First-principles data

formula  space group  lab value  functional  remark  result
MnSiF6  R-3  -  r²SCAN+U  the magnetic order is undecided  maximum magnetic moment on an individual atom 4.30 μ_B; net magnetization 0.00 T; FM stabilisation energy against the most favourable competing order 0.0 meV per magnetic atom
NdCu3Ni4O12  R-3  -  r²SCAN  4f moments left out  maximum magnetic moment on an individual atom 0.88 μ_B; net magnetization 0.00 T; unsigned degree of spin polarisation at E_F 0.00 %; FM stabilisation energy against the most favourable competing order -54 meV per magnetic atom
Cu6FeAlRh6O15  P3m1  -  r²SCAN+U  the magnetic order is undecided  maximum magnetic moment on an individual atom 3.58 μ_B; net magnetization 0.00 T
Ti4MoTe4  I4/m  -  r²SCAN  -  maximum magnetic moment on an individual atom 0.84 μ_B; net magnetization 0.00 T; unsigned degree of spin polarisation at E_F 0.00 %; FM stabilisation energy against the most favourable competing order -52 meV per magnetic atom
ScMg3TiSb4  P21/m  -  r²SCAN+rVV10  -  maximum magnetic moment on an individual atom 0.62 μ_B; net magnetization 0.00 T; unsigned degree of spin polarisation at E_F 0.00 %; FM stabilisation energy against the most favourable competing order -7 meV per magnetic atom
Zr4TaC4  I4/m  -  r²SCAN  the magnetic order is undecided  maximum magnetic moment on an individual atom 0.11 μ_B; net magnetization 0.03 T; unsigned degree of spin polarisation at E_F 4 %
VCoRuSi  F-43m  -  r²SCAN  -  maximum magnetic moment on an individual atom 1.50 μ_B; net magnetization 0.48 T; unsigned degree of spin polarisation at E_F 99 %; FM stabilisation energy against the most favourable competing order 39 meV per magnetic atom
alpha-Sr2CrO4  -  -  r²SCAN  -  maximum magnetic moment on an individual atom 1.59 μ_B; net magnetization 0.00 T; unsigned degree of spin polarisation at E_F 0.00 %; FM stabilisation energy against the most favourable competing order -15 meV per magnetic atom
Na3V5O12  P-1  -  r²SCAN+U  -  maximum magnetic moment on an individual atom 1.47 μ_B; net magnetization 0.20 T; FM stabilisation energy against the most favourable competing order 1 meV per magnetic atom
Mg2HfV2O6  Pnma  -  r²SCAN+U  -  maximum magnetic moment on an individual atom 2.12 μ_B; net magnetization 0.00 T; FM stabilisation energy against the most favourable competing order -177 meV per magnetic atom
NaOsO3  R-3  NaOsO3 (Pnma): ordered moment = 1 μB (for Os, by neutrons and x-rays)  r²SCAN  -  maximum magnetic moment on an individual atom 1.18 μ_B; net magnetization 0.00 T; FM stabilisation energy against the most favourable competing order -256 meV per magnetic atom
Cu2Ti2GeO8  C2/m  -  r²SCAN+U  -  maximum magnetic moment on an individual atom 0.72 μ_B; net magnetization 0.00 T; FM stabilisation energy against the most favourable competing order -3 meV per magnetic atom
MnGa2O2F4  P42/mnm  -  r²SCAN  -  maximum magnetic moment on an individual atom 4.07 μ_B; net magnetization 0.00 T; FM stabilisation energy against the most favourable competing order -2 meV per magnetic atom
NiW2O6  C2/m  -  r²SCAN+U  -  maximum magnetic moment on an individual atom 1.68 μ_B; net magnetization 0.00 T; FM stabilisation energy against the most favourable competing order -33 meV per magnetic atom
Fe5Co3  Im-3m  -  r²SCAN  -  maximum magnetic moment on an individual atom 2.96 μ_B; net magnetization 2.43 T; unsigned degree of spin polarisation at E_F 9 %; FM stabilisation energy against the most favourable competing order 217 meV per magnetic atom
Mn3Ge2  R-3m  -  r²SCAN  -  maximum magnetic moment on an individual atom 3.21 μ_B; net magnetization 0.00 T; unsigned degree of spin polarisation at E_F 0.00 %; FM stabilisation energy against the most favourable competing order -96 meV per magnetic atom
Fe2Ga3  P-3m1  -  r²SCAN  the magnetic order is undecided  maximum magnetic moment on an individual atom 2.44 μ_B; net magnetization 0.00 T; unsigned degree of spin polarisation at E_F 0.00 %; FM stabilisation energy against the most favourable competing order -2 meV per magnetic atom
Mn9Co4Po3  Cmmm  -  r²SCAN  the magnetic order is undecided  maximum magnetic moment on an individual atom 4.45 μ_B; net magnetization 0.00 T; unsigned degree of spin polarisation at E_F 0.00 %; FM stabilisation energy against the most favourable competing order -89 meV per magnetic atom
Zn3Cr3O8  R-3m  -  HSE06  -  maximum magnetic moment on an individual atom 2.44 μ_B; net magnetization 0.64 T; FM stabilisation energy against the most favourable competing order 1 meV per magnetic atom
ScFe4Be8  I4/mmm  -  r²SCAN  -  maximum magnetic moment on an individual atom 2.29 μ_B; net magnetization 0.72 T; unsigned degree of spin polarisation at E_F 13 %; FM stabilisation energy against the most favourable competing order 41 meV per magnetic atom
KUSe4  C2/m  -  r²SCAN+rVV10  -  maximum magnetic moment on an individual atom 1.98 μ_B; net magnetization 0.00 T; FM stabilisation energy against the most favourable competing order -2 meV per magnetic atom
CrMn3  Cm  -  r²SCAN  -  maximum magnetic moment on an individual atom 3.72 μ_B; net magnetization 0.95 T; unsigned degree of spin polarisation at E_F 36 %
La3Cu2  R-3  -  r²SCAN  the magnetic order is undecided  maximum magnetic moment on an individual atom 0.11 μ_B; net magnetization 0.06 T; unsigned degree of spin polarisation at E_F 2 %
LiNbO3-type FeInO3  R3c  -  r²SCAN  -  maximum magnetic moment on an individual atom 3.79 μ_B; net magnetization 0.00 T; FM stabilisation energy against the most favourable competing order -223 meV per magnetic atom